When MnGa₂I₆Cl₂ (C2/m, monoclinic) is calculated with r2SCAN+U+rVV10, the V/N is 36.3 Å³/atom.
We ran HSE06 on TiSn₂O₆ (P-42₁m, tetragonal) and found that its V/N is 11.4 Å³/atom.
We ran r2SCAN on BaCa₂GaO₄F (I4/mcm, tetragonal) (-3% biaxial strain in the (001) plane) and found that its V/N is 13.1 Å³/atom.
We ran PET-OMat-S (machine-learned potential) on InGa₃P₃Sb (P3m1, trigonal) (at 3 GPa) and found that its V/N is 23.4 Å³/atom.
We ran PET-MAD-S 1.6 (machine-learned potential) on AuCoO₂ (P6₃/mmc, hexagonal) and found that its V/N is 10.9 Å³/atom.
We ran PBE0 on fcc palladium and found that its V/N is 15.0 Å³/atom. Measurements on it find a volume of 14.75 Å³/atom (diffraction).
When Au4Sn (C2/m) is calculated with r2SCAN, the V/N is 18.7 Å³/atom.
We ran r2SCAN on PdCu₄Si (C2/m, monoclinic) and found that its V/N is 12.2 Å³/atom.
When B2 rhodium aluminide (Pm-3m, cubic) is calculated with CHGNet 0.3.0 (machine-learned potential), the V/N is 13.6 Å³/atom.
When In₅As₄Sb (R3m, rhombohedral) (at 1.5 GPa) is calculated with r2SCAN, the V/N is 29.0 Å³/atom.
We ran SevenNet-0 (machine-learned potential) on Fe₅Co₂Pd (I-4m2, tetragonal) (remark: doubtful: it relaxed to a cell whose proportions differ from the given one's by over 8%) and found that its V/N is 11.9 Å³/atom.
We ran r2SCAN on Cu₃SnP₇ (P2₁/m, monoclinic) and found that its V/N is 17.6 Å³/atom.